NaBiHf2O6 in R3 (+1% uniaxial strain along [11-20]) was studied in HSE06, where its computed energy gap equals 4.46 eV.
MgHgSn2P4 in I-4 was studied in HSE06, where its net magnetic moment μ equals 0.00 Bohr magnetons per atom.
Pd3Sn(110) (Pm-3m) grown on CaSnF6(01-12) (R-3) was studied in r2SCAN+rVV10 (remark: this method failed a lab check: work of separation), where its work of interfacial separation equals 0.44 J/m2.
Within HSE06 + spin-orbit coupling, conduction electrons in SnO (tin(II) oxide) in Pmn21 is found to have a thermopower S with 1e+18 carriers/cm³ at 300 K of -381 μV K⁻¹, a thermopower S with 1e+19 carriers/cm³ at 300 K of -194 μV K⁻¹, a thermopower S with 1e+20 carriers/cm³ at 300 K of -76 μV K⁻¹ and a thermopower S with 1e+21 carriers/cm³ at 300 K of -39 μV K⁻¹.
MoP (molybdenum monophosphide) in I41md was studied in r2SCAN, where its plasma energy ħω_p equals 4.6 eV, its Fermi velocity v_F (rms) equals 0.43 ×10⁶ m/s, its D(E_F) including both spins equals 0.64 per eV per atom, its λ_e-ph equals 0.56, its transport EPC parameter equals 0.61 and its median phonon energy weighted by α_tr²F(ω)/ω equals 24 meV.
Within r2SCAN, SrZrGeO5 in C2/c is found to have a mean Bader charge on strontium atoms of 1.66 e, a mean Bader charge on zirconium atoms of 2.71 e, a mean Bader charge on germanium atoms of 2.45 e and a mean Bader charge on oxygen atoms of -1.36 e.
Zr migration by the interstitial mechanism in BAs (zinc-blende, charge 0) was studied in RPA+ on HSE06's orbitals (remark: this method missed its lab check), where its 3D migration barrier equals 2.34 eV.
AmCl4 in P-1 was studied in r2SCAN+rVV10, where its E_f equals -1.90 eV atom⁻¹.
largely disordered HfZn on an a-HfO2 substrate was studied in r2SCAN with HSE06 band edges (remark: a learned potential made the glass; doubtful), where its p-type barrier height equals 4.367 eV.
SrCa6Ag2 in C2/m was studied in r2SCAN, where its bulk modulus B equals 21 GPa.
Within r2SCAN, Nd2Co2Al in P4/mbm is found to have a mass density of 6.98 g cm⁻³, a formation energy ΔE_cp relative to the most competing phases of 144 meV per atom and a DOS at E_F of 0.91 per eV per atom.
Within r2SCAN, TiNbAuZn in Pmmm is found to have an unsigned on-site spin magnetic moment (Ti, w/ SOC) of 0.26 Bohr magnetons.
Within r2SCAN, reidite-type hafnium(IV) silicate is found to have an effective mass of holes in the a–b plane of 1.7 mₑ and a m_h* (∥ c) of 9.2 mₑ.
As2O3 (diarsenic trioxide) in R3m (-3% uniaxial strain along [1-100]) was studied in PET-OMat-S+D3(BJ) (machine-learned potential) (remark: doubtful: it relaxed to a cell whose proportions differ from the given one's by over 8%), where its mean atomic volume equals 17.8 Å^3/atom. In the lab, unstrained As2O3 (P21/c) shows a volume of 15.41 Å³/atom (diffraction).
Within a hybrid's calculation of manganese's light (HSE06 ΔSCF on r2SCAN+U's structure, scaled to measurement), magnesium aluminium oxide spinel is found to have a Mn²⁺ emission energy of 2.377 eV.
wurtzite zinc telluride (-2% uniaxial strain along [11-20]) was studied in PBEsol, where its computed E_g (direct) equals 1.240 eV. Experiment gives ZnTe (P63mc) a band gap of 2.3 eV (nanostructure, micro-photoluminescence of single nanowires at room temperature).